Simulation summary

hafnium disulfide in R-3m, No. 166; HSE06 hybrid DFT; calculated band gap 1.77 eV; vs experiment: HfS2 (1T octahedral layered, P-3m1): band gap 1.96 eV
NaRh2O3(OH) in P21/m; r2SCAN meta-GGA; formation energy -1.16 eV/atom
BiSc3SeTe5 in Cm, sheet, 2 layers; PBE+D3(BJ); cleavage energy 0.54 J/m2
Li2La2Sb3As in P4mm; r2SCAN+rVV10; formation energy -1.11 eV/atom
half-Heusler TiNiGe; rSCAN (remark: without LO-TO splitting); highest zone-center phonon frequency 288 cm-1
RbAuP in C2/m, No. 12; HSE06 with spin-orbit coupling; calculated band gap 0.88 eV
calcium cyanamide in R-3m, No. 166; r2SCAN+rVV10; change of the mean refractive index with pressure 6.00 10⁻³ per GPa; largest acousto-optic figure of merit for longitudinal sound 2.47 10⁻¹⁵ s³/kg; largest Brillouin figure n⁷p²/ρv 535.3 10⁻⁹ m² s/kg
cesium bromodiiodide in Pnma, No. 62; a learned potential, harmonic, on a structure that the potential relaxed and DFT didn't; lowest optical phonon at Γ (negative if imaginary) by a learned potential 28 cm⁻¹; highest phonon at Γ without the LO shift by a learned potential 169 cm⁻¹; lowest phonon among the waves that double the cell (negative if imaginary) by a learned potential 17 cm⁻¹; most imaginary phonon (negative, or 0 if there is none) by a learned potential 0 cm⁻¹; top of the phonon spectrum by a learned potential 184 cm⁻¹; mean phonon frequency by a learned potential 71 cm⁻¹